First-principles data

We ran r2SCAN+rVV10 on In2HfI6 in R-3 and found that its average Bader volume per In atom is 32.6 Å3, its average Bader volume per Hf atom is 14.1 Å3 and its average Bader volume per I atom is 46.4 Å3.
We ran r2SCAN+rVV10 on NaUCl6 in C2/m, #12 and found that its average Bader volume per Na atom is 9.3 Å3, its average Bader volume per U atom is 17.2 Å3 and its average Bader volume per Cl atom is 33.1 Å3.
When C12H12N2O2S in P-1 is calculated with r2SCAN+rVV10, the me* at 14° from a is 2.2 m_0, the effective mass of electrons at an angle of 8° to [111] is 3.6 m_0 and the effective mass of electrons at an angle of 15° to [01−1] is 26 m_0.
When Na3Mg4Au3Sb2O12 in C2/m is calculated with a hybrid's calculation of manganese's light (HSE06 ΔSCF on r2SCAN+U's structure, scaled to measurement), the Mn²⁺ photoluminescence (PL) energy is 1.53 eV.
When MnGe in P63/mmc is calculated with DFT (r2SCAN), the real relative permittivity (n² − k²) at 633 nm is 2.2 and the imaginary dielectric function ε2(633 nm) is 15.
We ran DFT (r2SCAN) on LaAg2Sn in P63/mmc and found that its bare Drude plasma energy is 3.67 eV, its minimum unscreened plasma energy over polarizations is 3.10 eV, its energy of the lowest-lying plasmon is 11.20 eV, its percentage of solar radiation absorbed by an opaque slab is 48 %, its T_lum (film thickness 10 nm) is 26 % and its bandwidth of hyperbolic dispersion is 0.00 eV.
We ran r2SCAN+U on Ni2Mn3Ti(PO4)6 in P1 and found that its elastic tensor component C24 is -0.9 GPa, its elastic tensor component C25 is 16.8 GPa, its elastic tensor component C26 is -0.2 GPa, its elastic tensor component C34 is -0.7 GPa, its elastic tensor component C35 is 12.3 GPa and its elastic tensor component C36 is -2.4 GPa.
We ran r2SCAN+rVV10 on molybdenum difluoride dioxide in Cmcm, #63 (at 600 K) and found that its κph ∥ b is 3.2 W/(m K).